Calculated properties

In the lab, CuAlO2 (delafossite 3R, R-3m) shows a hole mass of 0.6 m_e (single crystal, in the basal plane, 300 K, ARPES). r2SCAN+rVV10, averaged at 300 K predicts that 2H-CuAlO2 (P63/mmc) has an average effective mass of holes of 3.37 mₑ.

r2SCAN+rVV10, without spin-orbit coupling, averaged at 300 K, over all directions gives Ca2V3O8 (No. 12) an average effective mass of holes of 4.97 mₑ.